zinc-blende boron phosphide, +1.5% biaxial strain in the (001) plane by DFT-PBEsol → lowest optical phonon at the zone centre (negative if imaginary) 791.7 cm⁻¹, mean electronic relative permittivity 9.329, long-wavelength refractive index (mean over directions) 3.054, birefringence (extraordinary less ordinary index) -0.056 [experiment: unstrained BP (F-43m): refractive index 3.34 (at 458 nm, 298 K, Brewster angle); unstrained BP (zinc-blende, F-43m): electronic permittivity 8.2]
VNbC₂ (P6̄m2) by DFT-r2SCAN → lowest optical phonon at the zone centre (negative if imaginary) 280.2 cm⁻¹, resistivity from phonons at 300 K (in the basal plane) 39.43 μΩ cm, resistivity from phonons at 300 K (along c) 15.34 μΩ cm, electron-phonon coupling constant λ 1.614, electrons' mean free path at 300 K 3.993 nm
NbTa₂C₃ (P3̄m1) by PET-OMat-S (machine-learned potential) → lowest optical phonon at the zone centre (negative if imaginary) 86.31 cm⁻¹
Ti₄V₂CN (P3̄m1) by SevenNet-0 (machine-learned potential) → lowest optical phonon at the zone centre (negative if imaginary) 46.43 cm⁻¹
Ta2RhAl5 (P4/mmm) by DFT-PBEsol → lowest optical phonon at the zone centre (negative if imaginary) 82.63 cm⁻¹, resistivity from phonons at 300 K (in the basal plane) 72.64 μΩ cm, resistivity from phonons at 300 K (along c) 64.28 μΩ cm, electron-phonon coupling constant λ 0.841, electrons' mean free path at 300 K 3.188 nm
ZrTaCN (P3m1) by PET-OMat-S (machine-learned potential) → lowest optical phonon at the zone centre (negative if imaginary) 144.4 cm⁻¹
RuMo (R3̄m), on the lattice of RuRh by DFT-PBEsol → lowest optical phonon at the zone centre (negative if imaginary) 132.1 cm⁻¹, resistivity from phonons at 300 K (in the basal plane) 9.480 μΩ cm, resistivity from phonons at 300 K (along c) 13.94 μΩ cm, electron-phonon coupling constant λ 0.913, electrons' mean free path at 300 K 5.275 nm
cubic magnesium silicide by DFT-PBEsol → lowest optical phonon at the zone centre (negative if imaginary) 260.6 cm⁻¹, mean lattice thermal conductivity at 300 K 10.48 W/(m K), mean lattice thermal conductivity at 300 K with a single isotope of each element 11.12 W/(m K) [experiment: thermal conductivity 7.9 W/(m K) (300 K)]
ScInGaN₃ (P3m1) by SevenNet-0 (machine-learned potential) → lowest optical phonon at the zone centre (negative if imaginary) -46.00 cm⁻¹
ZrPtGe (F4̄3m), at 6 GPa by DFT-PBEsol → lowest optical phonon at the zone centre (negative if imaginary) 190.2 cm⁻¹, mean lattice thermal conductivity at 300 K 19.76 W/(m K), mean lattice thermal conductivity at 300 K with a single isotope of each element 20.57 W/(m K)
GaY₂BP₄ (Pm) by PET-MAD-S 1.6 (machine-learned potential) → lowest optical phonon at the zone centre (negative if imaginary) 79.05 cm⁻¹
LaPt2 (Fd-3m), on the lattice of YPt2 by DFT-PBEsol → lowest optical phonon at the zone centre (negative if imaginary) 64.72 cm⁻¹, electron-phonon coupling constant λ 0.229, electrons' mean free path at 300 K 9.316 nm
antifluorite lithium sulfide (Fm3̄m), +4.5% shear strain between [110] and [001] by revPBE → lowest optical phonon at the zone centre (negative if imaginary) 288.8 cm⁻¹
fluorite-type barium fluoride by DFT-PBEsol → lowest optical phonon at the zone centre (negative if imaginary) 182.1 cm⁻¹, mean lattice thermal conductivity at 300 K 6.655 W/(m K), mean lattice thermal conductivity at 300 K with a single isotope of each element 6.671 W/(m K) [experiment: thermal conductivity 11.7 W/(m K) (cubic, 286 K)]
AlB2-type hafnium diboride by PET-MAD-S 1.6 (machine-learned potential) → lowest optical phonon at the zone centre (negative if imaginary) 424.9 cm⁻¹
C11b Ti₂Pd, +0.75% biaxial strain in the (001) plane by DFT-PBEsol → lowest optical phonon at the zone centre (negative if imaginary) 155.0 cm⁻¹, resistivity from phonons at 300 K (in the basal plane) 13.88 μΩ cm, resistivity from phonons at 300 K (along c) 18.59 μΩ cm, electron-phonon coupling constant λ 0.282, electrons' mean free path at 300 K 7.881 nm
ordered Sc₀.₅Al₀.₅N (P4̄m2), -0.8% biaxial strain in the (001) plane by DFT-PBE → lowest optical phonon at the zone centre (negative if imaginary) 265.0 cm⁻¹
rock-salt NaF (Fm-3m), -3% uniaxial strain along [110] by DFT-PBEsol → lowest optical phonon at the zone centre (negative if imaginary) 237.9 cm⁻¹
B₂NP (P3m1), -0.75% biaxial strain in the (0001) plane by DFT-PBEsol → lowest optical phonon at the zone centre (negative if imaginary) 267.9 cm⁻¹
VFeB2 (Amm2) by SevenNet-0 (machine-learned potential) (remark: doubtful: it relaxed to a cell whose proportions differ from the given one's by over 8%) → lowest optical phonon at the zone centre (negative if imaginary) 153.1 cm⁻¹
Ga₂AlNP₂ (Imm2) by SevenNet-l3i5 (machine-learned potential) → lowest optical phonon at the zone centre (negative if imaginary) 84.81 cm⁻¹
Janus SnSSe (P3m1), +2% biaxial strain in the (0001) plane by PBE+D3(BJ) → lowest optical phonon at the zone centre (negative if imaginary) 142.1 cm⁻¹
GaAlN2 (R-3m) by DFT-PBEsol → lowest optical phonon at the zone centre (negative if imaginary) 134.3 cm⁻¹, mean lattice thermal conductivity at 300 K 11.67 W/(m K), lattice thermal conductivity across the c axis at 300 K 13.43 W/(m K), lattice thermal conductivity along the c axis at 300 K 8.164 W/(m K), mean lattice thermal conductivity at 300 K with a single isotope of each element 11.73 W/(m K)
ordered Ge₀.₂₅Si₀.₇₅ (R3m), +0.75% biaxial strain in the (0001) plane by SevenNet-l3i5 (machine-learned potential) → lowest optical phonon at the zone centre (negative if imaginary) 112.4 cm⁻¹
gamma-TiAl (P4/mmm), +1.5% biaxial strain in the (001) plane by revPBE → lowest optical phonon at the zone centre (negative if imaginary) 262.0 cm⁻¹
NaInSe₂ (R3̄m), -1.2% uniaxial strain along [1-100] by DFT-PBEsol → lowest optical phonon at the zone centre (negative if imaginary) 92.76 cm⁻¹
HfNbC₂ (R3̄m) by DFT-r2SCAN → lowest optical phonon at the zone centre (negative if imaginary) 143.4 cm⁻¹
ordered Sn₀.₁Si₀.₉ (I4̄), on the lattice of GeSi9 by DFT-PBEsol → lowest optical phonon at the zone centre (negative if imaginary) 117.4 cm⁻¹
AgIn (P-6m2) by DFT-PBEsol → lowest optical phonon at the zone centre (negative if imaginary) 77.38 cm⁻¹, resistivity from phonons at 300 K (in the basal plane) 11.05 μΩ cm, resistivity from phonons at 300 K (along c) 10.88 μΩ cm, electron-phonon coupling constant λ 0.498, electrons' mean free path at 300 K 10.93 nm
Au₂SnIn (P3m1) by DFT-PBEsol → lowest optical phonon at the zone centre (negative if imaginary) 66.28 cm⁻¹
In₃ScAl₂N₆ (P31m), -0.8% uniaxial strain along [11-20] by DFT-PBE → lowest optical phonon at the zone centre (negative if imaginary) 129.0 cm⁻¹
delafossite LaCuO₂ (R3̄m), at 8 GPa by DFT-PBEsol → lowest optical phonon at the zone centre (negative if imaginary) 113.7 cm⁻¹